Computed values

Within HSE06@PBE, M'-yttrium tantalate (P2/c) is found to have a computed Eg of 5.93 eV. Experiment gives it a band gap of 5.1 eV (powder, absorption edge and luminescence excitation).

CsCuBr2 (Cmcm) was studied in DFT-HSE06, where its computed Eg equals 3.55 eV.

GdSc2UO6 (Pmc21) was studied in r2SCAN+U, where its computed Eg equals 1.33 eV.

Within HSE06@PBE, a 2D form of germanium selenide (GeSe) (biaxially strained in plane by +1.5%) is found to have a computed Eg of 1.68 eV.

cotunnite-type stannous chloride was studied in DFT-r2SCAN, where its computed Eg equals 3.42 eV. Experimentally, it has a band gap of 3.9 eV.

Within DFT (LDA), wurtzite cadmium selenide (P63mc) is found to have a computed Eg of 0.46 eV. Measurements on CdSe (P63mc) find a band gap of 1.75 eV (298 K).

KAg2VSe4 (I-42m) was studied in DFT-PBE, where its computed Eg equals 0.00 eV.

Within GW (G₀W₀@PBE), CaMg2Bi2 (P-3m1) is found to have a computed Eg of 1.11 eV.